Computed values

niobium monophosphide (NbP) (No. 109) by PET-OMAD-S (machine-learned potential) -> mean linear thermal expansion coefficient at 300 K 6.659 10⁻⁶/K, mean Grüneisen parameter at 300 K 1.521, heat capacity at constant pressure at 300 K 43.68 J/(mol K), entropy at 298.15 K 45.50 J/(mol K)
copper germanium sulphide (Cu2GeS3) (No. 44) by r²SCAN -> mean linear thermal expansion coefficient at 300 K 10.71 10⁻⁶/K, mean Grüneisen parameter at 300 K 1.278, heat capacity at constant pressure at 300 K 137.64 J/(mol K), entropy at 298.15 K 185.10 J/(mol K); vs measured: Cu2GeS3 (Cc): standard entropy = 190.3 J/(mol K) (298 K, EMF); Cu2GeS3 (cubic, F-43m): linear thermal expansion coefficient = 7.2 10⁻⁶/K (300 K, high-temperature allotrope); Cu2GeS3 (high-temperature, F-43m): heat capacity = 151 J/(mol K) (300 K)
CuTlSe2 (I-42d) by PBEsol -> mean linear thermal expansion coefficient at 300 K 7.247 10⁻⁶/K, mean Grüneisen parameter at 300 K 0.770, heat capacity at constant pressure at 300 K 96.72 J/(mol K), entropy at 298.15 K 171.48 J/(mol K); vs measured: standard entropy = 180 J/(mol K) (at 298 K, by electromotive force measurements)
TiNb2Al9 (No. 164) by PET-OMAD-S (machine-learned potential) -> mean linear thermal expansion coefficient at 300 K 15.71 10⁻⁶/K, mean Grüneisen parameter at 300 K 2.150, heat capacity at constant pressure at 300 K 277.1 J/(mol K), entropy at 298.15 K 312.5 J/(mol K)
Ru3Rh (No. 221) by PET-OMAD-S (machine-learned potential) -> mean linear thermal expansion coefficient at 300 K 7.830 10⁻⁶/K, mean Grüneisen parameter at 300 K 2.500, heat capacity at constant pressure at 300 K 95.44 J/(mol K), entropy at 298.15 K 119.72 J/(mol K)
rock-salt indium(III) nitride (InN) by PBEsol -> mean linear thermal expansion coefficient at 300 K 11.27 10⁻⁶/K, mean Grüneisen parameter at 300 K 2.154, heat capacity at constant pressure at 300 K 43.46 J/(mol K), entropy at 298.15 K 48.20 J/(mol K); vs measured: InN (P63mc): heat capacity = 41.2 J/(mol K) (298 K); InN (hexagonal, P63mc): standard entropy = 43.5 J/(mol K) (298 K); InN (wurtzite, P63mc): linear thermal expansion coefficient = 3.8 10⁻⁶/K (298 K)
TiAlN2 (No. 123) by r²SCAN -> mean linear thermal expansion coefficient at 300 K 7.431 10⁻⁶/K, mean Grüneisen parameter at 300 K 1.904, heat capacity at constant pressure at 300 K 71.72 J/(mol K), entropy at 298.15 K 52.84 J/(mol K)
Pd6HfSn (No. 225) by PET-OMAD-S (machine-learned potential) -> mean linear thermal expansion coefficient at 300 K 17.93 10⁻⁶/K, mean Grüneisen parameter at 300 K 3.476, heat capacity at constant pressure at 300 K 203.20 J/(mol K), entropy at 298.15 K 300.96 J/(mol K)
Cu2GaBS4 (No. 82) by r²SCAN -> mean linear thermal expansion coefficient at 300 K 8.457 10⁻⁶/K, mean Grüneisen parameter at 300 K 1.251, heat capacity at constant pressure at 300 K 169.36 J/(mol K), entropy at 298.15 K 200.16 J/(mol K)
Zr2HfGeO8 (No. 82) by PET-OMAD-S (machine-learned potential) -> mean linear thermal expansion coefficient at 300 K 6.487 10⁻⁶/K, mean Grüneisen parameter at 300 K 1.401, heat capacity at constant pressure at 300 K 225.5 J/(mol K), entropy at 298.15 K 212.5 J/(mol K)
lead zirconium oxide (PbZrO3) (No. 161) by PET-OMAD-S (machine-learned potential) -> mean linear thermal expansion coefficient at 300 K 11.16 10⁻⁶/K, mean Grüneisen parameter at 300 K 1.438, heat capacity at constant pressure at 300 K 107.55 J/(mol K), entropy at 298.15 K 140.45 J/(mol K)
Ru4Hf3Si (Im-3m) by PBEsol -> mean linear thermal expansion coefficient at 300 K 6.933 10⁻⁶/K, mean Grüneisen parameter at 300 K 1.872, heat capacity at constant pressure at 300 K 190.24 J/(mol K), entropy at 298.15 K 250.88 J/(mol K)
antiperovskite Sc3BIn by PBEsol -> mean linear thermal expansion coefficient at 300 K 9.013 10⁻⁶/K, mean Grüneisen parameter at 300 K 1.181, heat capacity at constant pressure at 300 K 114.85 J/(mol K), entropy at 298.15 K 153.25 J/(mol K)
FeRuSi2 (No. 123) by r²SCAN -> mean linear thermal expansion coefficient at 300 K 8.381 10⁻⁶/K, mean Grüneisen parameter at 300 K 2.133, heat capacity at constant pressure at 300 K 88.08 J/(mol K), entropy at 298.15 K 87.56 J/(mol K)
zirconium oxide (ZrO2) (No. 137) by PBEsol -> mean linear thermal expansion coefficient at 300 K 11.03 10⁻⁶/K, heat capacity at constant pressure at 300 K 58.14 J/(mol K), entropy at 298.15 K 55.83 J/(mol K); vs measured: linear thermal expansion coefficient = 10.5 10⁻⁶/K (tetragonal, 273 to 1273 K), heat capacity = 51.6 J/(mol K) (tetragonal, ceramic, 298 K); ZrO2 (α, P21/c): standard entropy = 50.36 J/(mol K) (298 K)
Y3AlN (Pm-3m) by r²SCAN -> mean linear thermal expansion coefficient at 300 K 8.049 10⁻⁶/K, mean Grüneisen parameter at 300 K 1.297, heat capacity at constant pressure at 300 K 114.90 J/(mol K), entropy at 298.15 K 146.90 J/(mol K)
Ti2NbIr9 (No. 164) by PET-OMAD-S (machine-learned potential) -> mean linear thermal expansion coefficient at 300 K 7.667 10⁻⁶/K, mean Grüneisen parameter at 300 K 2.455, heat capacity at constant pressure at 300 K 289.0 J/(mol K), entropy at 298.15 K 398.4 J/(mol K)
AgB (No. 166) by PBEsol -> mean linear thermal expansion coefficient at 300 K 13.62 10⁻⁶/K, mean Grüneisen parameter at 300 K 2.063, heat capacity at constant pressure at 300 K 41.98 J/(mol K), entropy at 298.15 K 56.98 J/(mol K)
Sc3AlB8 (No. 191) by PET-OMAD-S (machine-learned potential) -> mean linear thermal expansion coefficient at 300 K 7.984 10⁻⁶/K, mean Grüneisen parameter at 300 K 1.492, heat capacity at constant pressure at 300 K 193.0 J/(mol K), entropy at 298.15 K 135.8 J/(mol K)
copper scandium oxide (CuScO2) (No. 12) by r²SCAN -> mean linear thermal expansion coefficient at 300 K 2.865 10⁻⁶/K, mean Grüneisen parameter at 300 K 0.482, heat capacity at constant pressure at 300 K 78.28 J/(mol K), entropy at 298.15 K 86.48 J/(mol K)
HfPdGe (No. 62) by PET-OMAD-S (machine-learned potential) -> mean linear thermal expansion coefficient at 300 K 10.34 10⁻⁶/K, mean Grüneisen parameter at 300 K 1.996, heat capacity at constant pressure at 300 K 72.54 J/(mol K), entropy at 298.15 K 105.96 J/(mol K)
stannite Cu2HgSiTe4 by PET-OMAD-S (machine-learned potential) -> mean linear thermal expansion coefficient at 300 K 7.094 10⁻⁶/K, mean Grüneisen parameter at 300 K 0.796, heat capacity at constant pressure at 300 K 191.36 J/(mol K), entropy at 298.15 K 342.88 J/(mol K)
L12 titanium trialuminide (TiAl3) (No. 221) by r²SCAN -> mean linear thermal expansion coefficient at 300 K 10.65 10⁻⁶/K, mean Grüneisen parameter at 300 K 1.562, heat capacity at constant pressure at 300 K 89.92 J/(mol K), entropy at 298.15 K 87.76 J/(mol K); vs measured: TiAl3 (I4/mmm): linear thermal expansion coefficient = 14 10⁻⁶/K; TiAl3 (γ, I4/mmm): standard entropy = 94.6 J/(mol K) (298 K); TiAl3 (I4/mmm): heat capacity = 98.38 J/(mol K) (298 K)
Ru (Fm-3m) by PBEsol -> mean linear thermal expansion coefficient at 300 K 7.484 10⁻⁶/K, mean Grüneisen parameter at 300 K 2.569, heat capacity at constant pressure at 300 K 24.66 J/(mol K), entropy at 298.15 K 31.07 J/(mol K); vs measured: Ru (P63/mmc): linear thermal expansion coefficient = 6.4 10⁻⁶/K (polycrystal, 298 K, CRC Handbook value), standard entropy = 6.839 cal/(mol K) (298.15 K); Ru (hcp, P63/mmc): heat capacity = 24.06 J/(mol K) (298 K)
Ni3RhSi8 (No. 221) by PBEsol -> mean linear thermal expansion coefficient at 300 K 8.751 10⁻⁶/K, mean Grüneisen parameter at 300 K 1.675, heat capacity at constant pressure at 300 K 261.6 J/(mol K), entropy at 298.15 K 258.6 J/(mol K)
gallium(III) phosphide (GaP) (No. 36) by PET-OMAD-S (machine-learned potential) -> mean linear thermal expansion coefficient at 300 K 5.549 10⁻⁶/K, mean Grüneisen parameter at 300 K 0.715, heat capacity at constant pressure at 300 K 44.10 J/(mol K), entropy at 298.15 K 54.84 J/(mol K); vs measured: GaP (F-43m): Grüneisen parameter = 0.76 (high-temperature value, thermal expansion), heat capacity = 44.2 J/(mol K) (300 K); GaP (cubic, F-43m): standard entropy = 52.3 J/(mol K) (298 K); GaP (zincblende, F-43m): linear thermal expansion coefficient = 5.3 10⁻⁶/K (300 K)
Sc3BSn (No. 221) by r²SCAN -> mean linear thermal expansion coefficient at 300 K 8.840 10⁻⁶/K, mean Grüneisen parameter at 300 K 1.307, heat capacity at constant pressure at 300 K 109.25 J/(mol K), entropy at 298.15 K 136.50 J/(mol K)
rock-salt tin monotelluride (SnTe) by PBEsol -> mean linear thermal expansion coefficient at 300 K 18.30 10⁻⁶/K, mean Grüneisen parameter at 300 K 2.077, heat capacity at constant pressure at 300 K 50.88 J/(mol K), entropy at 298.15 K 99.76 J/(mol K); vs measured: linear thermal expansion coefficient = 21 10⁻⁶/K (cubic, 270 K), heat capacity = 51.5 J/(mol K) (298.15 K), standard entropy = 101.3 J/(mol K) (298 K)
chalcopyrite copper gallium ditelluride (CuGaTe2) (No. 122) by PET-OMAD-S (machine-learned potential) -> mean linear thermal expansion coefficient at 300 K 8.524 10⁻⁶/K, mean Grüneisen parameter at 300 K 0.918, heat capacity at constant pressure at 300 K 96.64 J/(mol K), entropy at 298.15 K 164.04 J/(mol K); vs measured: linear thermal expansion coefficient = 6.9 10⁻⁶/K
calcite-type lutetium orthoborate (LuBO3) by r²SCAN -> mean linear thermal expansion coefficient at 300 K 2.470 10⁻⁶/K, mean Grüneisen parameter at 300 K 0.479, heat capacity at constant pressure at 300 K 81.35 J/(mol K), entropy at 298.15 K 87.25 J/(mol K); vs measured: linear thermal expansion coefficient = 1.5 10⁻⁶/K (calcite, along a)
L12 scandium trialuminide (ScAl3) by r²SCAN -> mean linear thermal expansion coefficient at 300 K 11.74 10⁻⁶/K, mean Grüneisen parameter at 300 K 1.532, heat capacity at constant pressure at 300 K 90.56 J/(mol K), entropy at 298.15 K 91.64 J/(mol K); vs measured: linear thermal expansion coefficient = 16 10⁻⁶/K (polycrystal, 298 to 1173 K, push-rod dilatometry)
wurtzite AlAs (P63mc) by PBEsol -> mean linear thermal expansion coefficient at 300 K 3.586 10⁻⁶/K, mean Grüneisen parameter at 300 K 0.486, heat capacity at constant pressure at 300 K 44.24 J/(mol K), entropy at 298.15 K 55.88 J/(mol K); vs measured: AlAs (F-43m): Grüneisen parameter = 0.66 (high-temperature value, thermal expansion), heat capacity = 46 J/(mol K) (single crystal), standard entropy = 60.25 J/(mol K) (298.15 K); AlAs (sphalerite, F-43m): linear thermal expansion coefficient = 5.2 10⁻⁶/K (300 to 1100 K, mean, from lattice parameter data)